Simulation summary

rev-vdW-DF2 predicts that K2PdSe10 (No. 55) has a calculated min. direct gap of 0.58 eV.
HSE06 gives LiSrTa2O6F (Imma) a calculated min. direct gap of 5.62 eV, a calculated Eg (with SOC) of 5.22 eV and a calculated smallest same-k valence-to-conduction gap with SOC of 5.45 eV.
HSE06 gives LiIn4Cl5 (No. 87) a calculated min. direct gap of 2.43 eV and a calculated Eg (with SOC) of 2.37 eV.
GW (G0W0 from r²SCAN) gives SnSe5 (C2/m) a calculated min. direct gap of 1.35 eV, a renormalisation factor Z at the valence-band maximum of 0.74, a Z factor at the conduction band edge of 0.77, a calculated Eg (with SOC) of 0.80 eV and a calculated smallest same-k valence-to-conduction gap with SOC of 1.35 eV.
GW (G0W0 from r²SCAN) predicts that Sc6IrO12 (No. 148) has a calculated min. direct gap of 1.90 eV, a renormalisation factor Z at the valence-band maximum of 0.72 and a Z factor at the conduction band edge of 0.72.
HSE06 predicts that Li3Sm2YTe6 (No. 12) (remark: 4f levels left out) has a calculated min. direct gap of 2.15 eV, a calculated Eg (with SOC) of 1.18 eV and a calculated smallest same-k valence-to-conduction gap with SOC of 2.05 eV.
r²SCAN+rVV10 predicts that RbTlCaI4 (I4mm) has a calculated min. direct gap of 3.76 eV and a calculated Eg (with SOC) of 3.08 eV.
HSE06 gives Mn2SnF8 (No. 12) a calculated min. direct gap of 4.01 eV and a calculated Eg (with SOC) of 3.99 eV.
r²SCAN+rVV10 gives BaTbAgTe3 (No. 63) (remark: 4f levels left out) a calculated min. direct gap of 1.28 eV, a calculated Eg (with SOC) of 0.73 eV and a calculated smallest same-k valence-to-conduction gap with SOC of 1.09 eV.
HSE06 gives TlEuCl3 (No. 63) a calculated min. direct gap of 2.46 eV.
HSE06 gives SrZrN2 (I41/amd) a calculated min. direct gap of 0.77 eV, a calculated Eg (with SOC) of 0.70 eV and a calculated smallest same-k valence-to-conduction gap with SOC of 0.72 eV.
r²SCAN+rVV10 predicts that Cs3TiBr7 (No. 127) has a calculated min. direct gap of 1.70 eV.
HSE06 predicts that MgZnRhO4 (No. 74) has a calculated min. direct gap of 1.89 eV.
HSE06 gives La3YCu2O8 (No. 99) a calculated min. direct gap of 2.61 eV.
HSE06 gives Sr3Mn2Cu2As4 (No. 164) a calculated min. direct gap of 1.27 eV.
HSE06 gives α-UO3 (No. 164) a calculated min. direct gap of 3.26 eV. As measured, UO3 (P21) has a band gap of 2.17 eV (experimental value quoted from Idriss).